DFT results

ZrCrSb (space group Pnma) by r²SCAN+rVV10 => volume 19.7 Å³ per atom
monoclinic TlCr(SO4)2 (space group C2/m) by r²SCAN+U => volume 14.2 Å³ per atom
hexagonal Re2C (space group P63/mmc) by PBEsol, at 300 K with vibrations, on the crystal relaxed again in that => volume 11.4 Å³ per atom
orthorhombic LaPd5 (space group Cmmm) by r²SCAN => volume 17.4 Å³ per atom [expt.: LaPd5 (P6/mmm): volume 17.97 Å³/atom (diffraction)]
orthorhombic CsCuZrS3 (space group Cmcm) by r²SCAN+D4 => volume 23.8 Å³ per atom
orthorhombic Zr3PdAu5Al3 (space group Imm2) by HSE03 => volume 17.8 Å³ per atom
tetragonal ordered Hg0.5Zn0.5S (space group I-42d) by HSE06+D3 => volume 21.8 Å³ per atom
tetragonal IrCu (space group P4/nmm) by PET-OMAD-S (machine-learned potential) => volume 12.9 Å³ per atom
orthorhombic MnFeB2 (space group Amm2) by HSE => volume 8.5 Å³ per atom
tetragonal VGa2Al (space group I-4m2) by r²SCAN => volume 14.3 Å³ per atom
trigonal Rh4NiCu5 (space group P3m1) by MACE-MPA-0 (machine-learned potential) => volume 13.0 Å³ per atom
triclinic Mg2BeHgZn2Te3S3 (space group P1) by PET-OMAD-S (machine-learned potential) => volume 24.4 Å³ per atom